r2SCAN+rVV10 predicts that LiICl6 (C2/m) has a cell volume per atom of 25.3 A^3/atom.
DFT (r2SCAN) gives monoclinic Pd-Au-Al compound Pd5Au5Al2 (C2/m, no. 12) a Pd–Al nearest-neighbor distance of 2.61 Å, a Pd–Au nearest-neighbor distance of 2.73 Å, an Au–Al nearest-neighbor distance of 2.74 Å and a distance between nearest palladium atoms of 2.83 Å.
DFT (r2SCAN) predicts that orthorhombic B3Al4As6P (Imm2, no. 44) has a ΔE_f of -0.23 eV per atom.
r2SCAN+U predicts that tetragonal MnPtSnO6 (manganese platinum tin oxide) (P42nm, no. 102) has a computed minimum vertical gap between the valence and conduction bands of 0.83 eV and a computed band gap with SOC of 0.68 eV.
DFT (r2SCAN) predicts that orthorhombic UPtGe (uranium platinum germanide) (Imm2, no. 44) has a DOS at E_F with SOC of 0.47 per eV per atom.
r2SCAN+rVV10 gives the (111) surface of Sr2HfS4 (Pbam) (ending in 2 S over Sr, from the bulk band edges) a surface IP of 4.45 eV.
DFT-PBEsol predicts that monoclinic TiMo2CN2 (Cm, no. 8) has a ΔE_f of -0.89 eV per atom.
r2SCAN + SOC predicts that trigonal ordered MgTe0.2Se0.8 (P3m1, no. 156) has a spin-orbit-induced spin splitting in the valence band of 0.00 meV and a spin-splitting energy ΔE (CB) of 0.00 meV.
DFT (r2SCAN) gives A15 Nb3Ir a proportion of the positive part of the thermal expansion coefficient α at room temperature cancelled by phonons with Grüneisen parameter γ < 0, from the r2SCAN functional of 0.00 %, a direction-averaged CLTE at room temperature (full QHA with r2SCAN) of 5.4 ppm/K and a r2SCAN thermal pressure coefficient in the high-temperature limit of 3.77 MPa/K.
hybrid DFT (HSE06) gives Sr4PtO6 (R-3c) a computed minimum vertical gap between the valence and conduction bands of 3.96 eV, a computed band gap with SOC of 3.93 eV and a computed minimum direct band gap with spin-orbit coupling of 3.93 eV.
r2SCAN+rVV10 predicts that Cs2Ag2BaCl6 (C2/m) has a principal component of the electric field gradient at the barium site of -8.21 ×10²¹ V/m², an asymmetry parameter of the electric field gradient at Ba of 0.65, a modulus of the barium nuclear quadrupole coupling e²Qq/h of 46.8 MHz and a position of the highest-frequency peak in the barium NQR spectrum of 25.0 MHz.
r2SCAN+rVV10 gives Sn2OBr2 (C2/m) an electron DOS effective mass of 1.5 m_0, a conduction-band effective DOS at room temperature of 4.6e+19 cm⁻³, an energy offset of the second conduction band from the first of 0.44 eV, a valence-band hole effective mass of 0.50 m_0, a m*_DOS,h of 2.3 m_0 and a N_v at room temperature of 8.8e+19 cm⁻³.
DFT (r2SCAN) gives tetragonal Ni-Rh-Ir-Pt compound Ni2Rh4IrPt (P4/mmm, no. 123) an interband contribution to ε_2 at 0.5 eV of 168, an interband contribution to ε_2 at 0.75 eV of 101, an interband contribution to ε_2 at 1 eV of 87, an interband contribution to ε_2 at 1.25 eV of 77, an interband contribution to ε_2 at 1.5 eV of 55 and an interband contribution to ε_2 at 2 eV of 35.
DFT (r2SCAN) gives the point defect Hf_Co in epsilon-CoSi (6.25% Hf) a unit cell dimension a of 4.452 Å, a mean dopant-site bond length (CN = 13) of 2.642 Å and an atomic volume change ΔΩ/Ω_0 of 4.810 %.
DFT-PBEsol predicts that monoclinic Rh2MnSe6 (rhodium manganese selenide) (C2/m, no. 12) has a magnetization M of 0.18 μB/atom.
DFT (r2SCAN) gives orthorhombic La-Fe-Ga compound LaFeGa4 (Pmma, no. 51) a n(Ga 4s) per atom summed over filled states of 1.1, an E_F-referenced center of mass of the occupied Ga 4s partial DOS of -6.28 eV, a n(Ga 4p) per atom summed over filled states of 2.0 and an E_F-referenced center of mass of the occupied Ga 4p partial DOS of -3.34 eV.
r2SCAN+U gives monoclinic RbNa2Fe3(P2O7)2Cl (C2/c, no. 15) an electron DOS effective mass of 13 m_0, a conduction-band effective DOS at room temperature of 1.2e+21 cm⁻³, a spacing of the two lowest conduction bands in the spin channel of the CBM of 0.00 eV, a m*_DOS,h of 23 m_0, a N_v at room temperature of 2.8e+21 cm⁻³ and an energy offset ΔE to the next same-spin valence band of 0.00 eV.
DFT (r2SCAN) gives cubic Cu6ZrWS8 (copper zirconium tungsten sulfide) (F-43m, no. 216) a distance to the convex hull of 32 meV atom⁻¹, an atomization energy per atom of 4.44 eV per atom, a calculated density of 4.56 g cm⁻³, a formation energy per atom including spin-orbit coupling of -0.641 eV per atom and a cohesive energy with SOC of 4.39 eV per atom.
RPA+ on HSE06's orbitals predicts that migration of the sodium interstitial in zinc-blende ZnS (q=+1) (remark: this method missed its lab check) has an energy barrier for migration in three dimensions of 1.03 eV.
DFT (r2SCAN) gives hexagonal TaNb2B6 (tantalum niobium boride) (P6/mmm, no. 191) an average partial charge on tantalum by Bader partitioning of 1.55 e, an average partial charge on niobium by Bader partitioning of 1.40 e and an average partial charge on boron by Bader partitioning of -0.73 e.
DFT (r2SCAN) predicts that Ag6Si2O7 (P2/c) has a dE_g/dP of -10.6 meV/GPa, a computed hydrostatic deformation potential of the gap (dE_g/dlnV) of 0.87 eV and a bulk modulus of 81.7 GPa.
DFT (r2SCAN) predicts that La2PtAgZn (P21/m) has a computed band gap with SOC of 0.00 eV.
DFT (r2SCAN) predicts that monoclinic IrVO5 (iridium vanadium oxide) (C2/c, no. 15) has a DOS at E_F with SOC of 0.15 per eV per atom and a cohesive energy with SOC of 5.21 eV per atom.
r2SCAN+rVV10 gives Rb2PtS2 (Immm) a cell volume per atom of 25.8 A^3/atom. When it is measured, the volume is 26.33 Å³/atom (diffraction).
hybrid DFT (HSE06) gives monoclinic AgAl2Te3Br (Cm, no. 8) a computed band gap E_g of 2.11 eV.
DFT-PBEsol predicts that trigonal Pd-Au-Tl-Pb compound PdAuTlPb (P3m1, no. 156) has a calculated density of 13.11 g cm⁻³, an E_compound − E_competing phases of 38 meV atom⁻¹ and a density of states at the Fermi level of 0.50 per eV per atom.
DFT (r2SCAN) predicts that orthorhombic Cu2MnSiS4 (Pmn21, no. 31) has a ΔE_f of -0.71 eV per atom.
hybrid DFT (HSE06) gives triclinic RbAg2MnBr8 (rubidium silver manganese bromide) (P-1, no. 2) a computed minimum vertical gap between the valence and conduction bands of 0.35 eV.
DFT (r2SCAN) gives a (12-1) slab of triclinic ordered Ge0.1875Si0.8125 (P1, no. 1) (outermost layer GeSi7, subsurface Ge2Si6, from the bulk band edges) a surface IP of 5.06 eV.
r2SCAN with HSE06 band edges predicts that the point defect As_W in orthorhombic NaW2O5(AsO4) (P212121, no. 19) (site 4a at 0.11 0.11 0.65) (remark: further charges may be stable) has a (0/2+) level relative to the valence band maximum of 1.12 eV, a (0/2+) level's depth below the conduction band minimum of 2.10 eV, a (−/0) level relative to the valence band maximum of 1.72 eV and a (−/0) level's depth below the conduction band minimum of 1.50 eV.
DFT (r2SCAN) predicts that hexagonal La3RhSn3Ge2 (lanthanum rhodium tin germanide) (P-62m, no. 189) has a maximum ρλ over the transport axes of 30.9 ×10⁻¹⁶ Ω m².
DFT (r2SCAN) gives orthorhombic Y5In2O2 (yttrium indium oxide) (Imma, no. 74) a 300 K resistivity of 8-nm-wide square nanowires from r2SCAN, corrected for spin-orbit interaction where applicable of 89.8 μΩ cm, a Drude relaxation time at room temperature (r2SCAN, with any spin-orbit correction) of 12.0 fs, a ρ_ph(77 K) from Ziman's formula (r2SCAN, with any SOC correction) of 20.49 μΩ cm, a ħω_p (r²SCAN) of 1.92 eV, a r2SCAN phonon-limited temperature coefficient of resistivity α at room temperature with any correction for spin-orbit coupling of 0.360 % per K and a resistivity along the most resistive direction divided by that along the least resistive (r²SCAN, any spin-orbit correction included) of 2.31.